At the r2SCAN level, ScNbIr2Sb2 in Pmn21 shows an electron Fröhlich coupling constant of 0.332, an e⁻ polaron binding energy of 9.4 meV, an effective mass of the electron polaron of 0.63 m_0, a hole Fröhlich coupling constant of 0.426, a polaron binding energy for holes of 12 meV and a polaron mass for holes of 0.83 m_0.
According to r2SCAN+rVV10 with HSE06 band edges, the cubic GeTe(100)/CaO2(001) heterojunction has a valence-band edge of GeTe above that of CaO2 of 2.49 eV and a conduction-band edge of GeTe above that of CaO2 of -2.34 eV.
According to r2SCAN+rVV10, the (111) facet of Te2 Y1 in P4/nmm has a work function of 4.55 eV.
According to r2SCAN+rVV10, As1 Ge1 Sb2 Y4 in P2/m has an electric field gradient V_zz at Ge of -2.24 ×10²¹ V/m², an electric field gradient asymmetry η at the germanium nucleus of 0.56, an absolute value of eQV_zz/h at the germanium nucleus of 10.6 MHz, a highest nuclear quadrupole resonance frequency of germanium of 1.72 MHz, an electric field gradient V_zz at As of -0.59 ×10²¹ V/m² and an electric field gradient asymmetry η at the arsenic nucleus of 0.72.
According to r2SCAN, Pd1 Pt5 Sn2 in Pbam has a Pd 4d PDOS at E_F (states/eV/Pd atom) of 0.24, a Pt 5d PDOS at E_F (states/eV/Pt atom) of 0.36, a Sn 5s PDOS at E_F (states/eV/Sn atom) of 0.001 and a Sn 5p PDOS at E_F (states/eV/Sn atom) of 0.067.
At the r2SCAN level, MoP in I41md shows a pressure coefficient dω/dp of the highest optical phonon of 2.4 cm-1/GPa, a Gruneisen parameter of the highest phonon mode of 1.22, a γ_min for phonon modes with ω ≥ 50 cm-1 of 1.22 and an elastic bulk modulus of 229 GPa. Measurements on MoP (WC-type hexagonal, P-6m2) find a bulk modulus of 213 GPa (powder, 300 K, high-pressure synchrotron XRD).
According to PBEsol+D3, beta-oxygen (O) has a V/N of 19.6 Å^3/atom.
At the r2SCAN+U level, Mg3Fe2O5 in P-1 shows a C45 of -4.2 GPa, a C46 of 2.2 GPa and a C56 of -8.3 GPa.
According to HSE06, In4 Ir3 in R-3m has a calculated band gap of 0.00 eV.
At the r2SCAN+rVV10 level, P63/mmc Mg(0001) on F-43m ZnS(110) shows a d_min (film–substrate) of 2.48 Å and an interfacial dipole of -0.749 eV.
According to r2SCAN with HSE06 band edges, a tungsten antisite on the magnesium site in Mg3 N4 W1 in Pmn21 (site multiplicity 4, Wyckoff letter b, coordinates 0.25, 0.33, 0.5) has a (+4/+3) defect level above the top of the valence band of 0.97 eV, a (+4/+3) defect level below the bottom of the conduction band of 3.86 eV, a (+3/+2) defect level above the top of the valence band of 1.70 eV, a (+3/+2) defect level below the bottom of the conduction band of 3.13 eV, a (+2/+1) defect level above the top of the valence band of 2.21 eV and a (+2/+1) defect level below the bottom of the conduction band of 2.62 eV.
According to r2SCAN, H2 Na1 Pd3 in Cmmm has an intraband plasma frequency of 4.42 eV, a v_F,rms of 6.00 ×10⁵ m/s, a ρ_0λ product of 15.8 ×10⁻¹⁶ Ω m², a plasma frequency along the direction where it is lowest of 3.49 eV, a maximum plasma frequency of 5.46 eV and a ρ × λ (best axis) of 10.3 ×10⁻¹⁶ Ω m².
According to r2SCAN+rVV10, Ba3 Pt2 Sb3 in Cmcm has an unscreened Drude plasma energy of 2.88 eV, a smallest eigenvalue of the unscreened plasma frequency tensor of 1.79 eV, a lowest plasmon excitation energy of 11.49 eV, a solar absorptance α_s (opaque) of 60 %, a fraction of daylight transmitted by a 10-nm-thick film of 41 % and an energy width ΔE of the hyperbolic window of 0.00 eV.
At the r2SCAN+rVV10 level, Ag2 Ba1 S4 Zr1 in I222 (T = 300 K) shows a lattice thermal conductivity κ_L of an individual 100 nm crystallite along the a axis of 0.62 W m-1 K-1, a single-grain lattice thermal conductivity κ_l (b axis, 100 nm grain) of 0.55 W m-1 K-1 and a grain-interior phonon thermal conductivity parallel to c at 100 nm grain size of 0.57 W m-1 K-1.
At the r2SCAN+rVV10 level, Ba1 Ca2 S3 in P-3m1 shows an elastic shear modulus of 35.5 GPa, a Young's modulus of 87.9 GPa, a Poisson's coefficient ν of 0.24, a D_calc of 3.36 g cm⁻³, an incompressibility K of 56.0 GPa and a universal anisotropy index A^U of 0.50.
At the r2SCAN level, Ge1 Pt1 Sn1 in F-43m shows a λ_dip (reflectance) of 620 nm and a dip reflectivity R_dip of 52 %.